Computed values

Task: estimate the PET-OMAD-S (machine-learned potential) result for CaMg3Te4 in #221.
Answer: average linear thermal expansion coefficient at 300 K 24.36 ppm/K, heat-capacity-weighted average of the mode Grüneisen parameters at 300 K 2.187, isobaric heat capacity Cp at T = 300 K 201.92 J/(mol K) and entropy at 298.15 K 329.52 J/(mol K)

Task: estimate the r²SCAN result for BaMo6Se6 in P-6.
Answer: hull distance 0.0 meV per atom, atomization energy per atom 4.77 eV atom⁻¹, electronic DOS g(EF) 0.04 per eV per atom, bare electronic specific heat coefficient γ 1.2 mJ/(mol K²) and volumetric mass density 6.25 g cm⁻³

Task: estimate the r²SCAN result for η-Mn3N2 in I4/mmm.
Answer: phonon contribution to the entropy (T = 50 K) 4.0 J/(mol K), phonon contribution to the entropy (T = 100 K) 22.5 J/(mol K), phonon contribution to the entropy (T = 200 K) 66.5 J/(mol K), phonon contribution to the entropy (T = 298 K) 104.0 J/(mol K), phonon contribution to the entropy (T = 600 K) 181.5 J/(mol K) and phonon contribution to the entropy (T = 1000 K) 243.0 J/(mol K)

Task: estimate the r²SCAN result for Rh3PdGe2 in #26.
Answer: hull distance 8 meV per atom, atomization energy per atom 5.18 eV atom⁻¹, electronic DOS g(EF) 0.61 per eV per atom, bare electronic specific heat coefficient γ 8.64 mJ/(mol K²) and volumetric mass density 10.92 g cm⁻³

Q: What does r²SCAN give for BaMg in #221?
A: The hull distance is 20 meV per atom, the atomization energy per atom is 1.93 eV atom⁻¹, the electronic DOS g(EF) is 0.78 per eV per atom, the bare electronic specific heat coefficient γ is 3.66 mJ/(mol K²) and the volumetric mass density is 3.19 g cm⁻³.

Task: estimate the r2SCAN+U result for BaFe2(P2O7)2 in #2.
Answer: heat capacity at 50 K and constant volume 50 J/(mol K), heat capacity at 100 K and constant volume 136 J/(mol K), heat capacity at 200 K and constant volume 262 J/(mol K), heat capacity at 298 K and constant volume 338 J/(mol K), heat capacity at 600 K and constant volume 449 J/(mol K) and heat capacity at 1000 K and constant volume 494 J/(mol K)

Task: estimate the r2SCAN+rVV10 result for KAs4O6Cl in P6/mmm.
Answer: heat capacity at 50 K and constant volume 76 J/(mol K), heat capacity at 100 K and constant volume 137 J/(mol K), heat capacity at 200 K and constant volume 199 J/(mol K), heat capacity at 298 K and constant volume 236 J/(mol K), heat capacity at 600 K and constant volume 278 J/(mol K) and heat capacity at 1000 K and constant volume 292 J/(mol K)

Task: estimate the PBEsol+DMFT result for V2FeRu in #123 ((1+1) SL).
Answer: Sommerfeld coefficient γ 41.40 mJ/(mol K²)

Q: What does PBEsol+DMFT give for γ-TiAl in P4/mmm (+3% shear strain between [110] and [001])?
A: The Sommerfeld coefficient γ is 5.798 mJ/(mol K²).

Task: estimate the r²SCAN result for CaLa3Y3 in P-1.
Answer: hull distance 48 meV per atom, atomization energy per atom 3.70 eV atom⁻¹, electronic DOS g(EF) 1.14 per eV per atom, bare electronic specific heat coefficient γ 18.83 mJ/(mol K²) and volumetric mass density 4.66 g cm⁻³

Q: What does r2SCAN+rVV10 give for K2U2NpS6 in #12?
A: The hull distance is 25 meV per atom, the atomization energy per atom is 5.23 eV atom⁻¹, the electronic DOS g(EF) is 0.15 per eV per atom, the bare electronic specific heat coefficient γ is 3.8 mJ/(mol K²), the volumetric mass density is 5.12 g cm⁻³ and the E_form (SOC) is -1.812 eV atom⁻¹.

Q: What does r²SCAN give for spinel Na2WO4?
A: The heat capacity at 50 K and constant volume is 25.9 J/(mol K), the heat capacity at 100 K and constant volume is 68.6 J/(mol K), the heat capacity at 200 K and constant volume is 114.8 J/(mol K), the heat capacity at 298 K and constant volume is 135.8 J/(mol K), the heat capacity at 600 K and constant volume is 161.0 J/(mol K) and the heat capacity at 1000 K and constant volume is 169.4 J/(mol K).
In experiments on it, the heat capacity is 139.8 J/(mol K) (298 K, NIST-JANAF assessment of calorimetric data).

Task: estimate the PBEsol+DMFT result for TiReSi in #189.
Answer: Sommerfeld coefficient γ 1.677 mJ/(mol K²)

Q: What does r2SCAN, harmonic give for BaSnIr2O6 in C2/m?
A: The ratio of upper to lower edge energy of the lowest-energy phonon gap with the r2SCAN meta-GGA (taken as 1 if gapless) is 1.47, the zero-point vibrational energy (ZPVE) from the r2SCAN meta-GGA is 65.2 meV per atom and the vibrational entropy S_vib at 298 K (r2SCAN) is 208 J/(mol K).

Task: estimate the r²SCAN result for TiAgAl in #74.
Answer: hull distance 114 meV per atom, atomization energy per atom 3.90 eV atom⁻¹, electronic DOS g(EF) 0.48 per eV per atom, bare electronic specific heat coefficient γ 3.36 mJ/(mol K²) and volumetric mass density 6.04 g cm⁻³

Task: estimate the r²SCAN result for YbPdTl in #189.
Answer: hull distance 0.0 meV per atom, atomization energy per atom 3.41 eV atom⁻¹, electronic DOS g(EF) 0.82 per eV per atom, bare electronic specific heat coefficient γ 5.82 mJ/(mol K²), volumetric mass density 11.98 g cm⁻³ and E_form (SOC) -0.710 eV atom⁻¹

Q: What does PBEsol+DMFT give for TaV in #221 ((1+1) SL)?
A: The Sommerfeld coefficient γ is 10.264 mJ/(mol K²).

Task: estimate the r²SCAN result for ZrCo6As4 in P-6m2.
Answer: hull distance 61 meV per atom, atomization energy per atom 4.43 eV atom⁻¹, electronic DOS g(EF) 0.33 per eV per atom, bare electronic specific heat coefficient γ 8.6 mJ/(mol K²) and volumetric mass density 8.65 g cm⁻³

Task: estimate the PBEsol+DMFT result for TaTiCo6 in #65.
Answer: Sommerfeld coefficient γ 53.080 mJ/(mol K²)

Task: estimate the r²SCAN result for FeB-type YNi in #62.
Answer: heat capacity at 50 K and constant volume 19.2 J/(mol K), heat capacity at 100 K and constant volume 37.6 J/(mol K), heat capacity at 200 K and constant volume 46.2 J/(mol K), heat capacity at 298 K and constant volume 48.2 J/(mol K), heat capacity at 600 K and constant volume 49.4 J/(mol K) and heat capacity at 1000 K and constant volume 49.8 J/(mol K)

Task: estimate the r²SCAN result for ilmenite-type LiAsO3.
Answer: heat capacity at 50 K and constant volume 5.5 J/(mol K), heat capacity at 100 K and constant volume 22.5 J/(mol K), heat capacity at 200 K and constant volume 61.0 J/(mol K), heat capacity at 298 K and constant volume 85.5 J/(mol K), heat capacity at 600 K and constant volume 112.0 J/(mol K) and heat capacity at 1000 K and constant volume 120.0 J/(mol K)

Task: estimate the r2SCAN+rVV10 result for BiInS2 in #166.
Answer: heat capacity at 50 K and constant volume 48.8 J/(mol K), heat capacity at 100 K and constant volume 78.0 J/(mol K), heat capacity at 200 K and constant volume 93.2 J/(mol K), heat capacity at 298 K and constant volume 96.8 J/(mol K), heat capacity at 600 K and constant volume 98.8 J/(mol K) and heat capacity at 1000 K and constant volume 99.6 J/(mol K)

Task: estimate the r2SCAN+rVV10 result for BaCaPd in Pmma.
Answer: hull distance 58 meV per atom, atomization energy per atom 3.38 eV atom⁻¹, electronic DOS g(EF) 0.29 per eV per atom, bare electronic specific heat coefficient γ 2.07 mJ/(mol K²) and volumetric mass density 4.60 g cm⁻³

Task: estimate the r²SCAN result for CaMgAu6 in #25.
Answer: hull distance 40 meV per atom, atomization energy per atom 3.52 eV atom⁻¹, electronic DOS g(EF) 0.28 per eV per atom, bare electronic specific heat coefficient γ 5.36 mJ/(mol K²), volumetric mass density 13.97 g cm⁻³ and E_form (SOC) -0.473 eV atom⁻¹

Task: estimate the r²SCAN result for Mg5Au4Ga in #123.
Answer: hull distance 20 meV per atom, atomization energy per atom 3.02 eV atom⁻¹, electronic DOS g(EF) 0.29 per eV per atom, bare electronic specific heat coefficient γ 6.8 mJ/(mol K²), volumetric mass density 9.18 g cm⁻³ and E_form (SOC) -0.521 eV atom⁻¹

Task: estimate the r²SCAN result for Mg5Au3 in #193.
Answer: hull distance 0.0 meV per atom, atomization energy per atom 2.89 eV atom⁻¹, electronic DOS g(EF) 0.36 per eV per atom, bare electronic specific heat coefficient γ 6.72 mJ/(mol K²), volumetric mass density 7.70 g cm⁻³ and E_form (SOC) -0.552 eV atom⁻¹

Q: What does r2SCAN+rVV10 give for La3BiS2 in #164?
A: The hull distance is 58 meV per atom, the atomization energy per atom is 5.59 eV atom⁻¹, the electronic DOS g(EF) is 0.43 per eV per atom, the bare electronic specific heat coefficient γ is 6.12 mJ/(mol K²), the volumetric mass density is 6.67 g cm⁻³ and the E_form (SOC) is -2.019 eV atom⁻¹.

Task: estimate the PBEsol+DMFT result for HfNbCSe in P-6m2.
Answer: Sommerfeld coefficient γ 3.376 mJ/(mol K²)

Task: estimate the r²SCAN result for Ba3Tc2O9 in #166.
Answer: hull distance 0.0 meV per atom, atomization energy per atom 5.53 eV atom⁻¹, electronic DOS g(EF) 0.29 per eV per atom, bare electronic specific heat coefficient γ 9.5 mJ/(mol K²) and volumetric mass density 6.43 g cm⁻³

Task: estimate the r²SCAN result for Mg5Pd in #65.
Answer: hull distance 56 meV per atom, atomization energy per atom 2.34 eV atom⁻¹, electronic DOS g(EF) 0.28 per eV per atom, bare electronic specific heat coefficient γ 3.96 mJ/(mol K²) and volumetric mass density 3.25 g cm⁻³

Task: estimate the PBEsol+DMFT result for ScRhIn5 in #123.
Answer: Sommerfeld coefficient γ 5.614 mJ/(mol K²)

Q: What does r²SCAN give for Y2Rh5Ga2Sb in #127?
A: The hull distance is 0.0 meV per atom, the atomization energy per atom is 5.23 eV atom⁻¹, the electronic DOS g(EF) is 0.28 per eV per atom, the bare electronic specific heat coefficient γ is 6.6 mJ/(mol K²), the volumetric mass density is 9.29 g cm⁻³ and the E_form (SOC) is -0.862 eV atom⁻¹.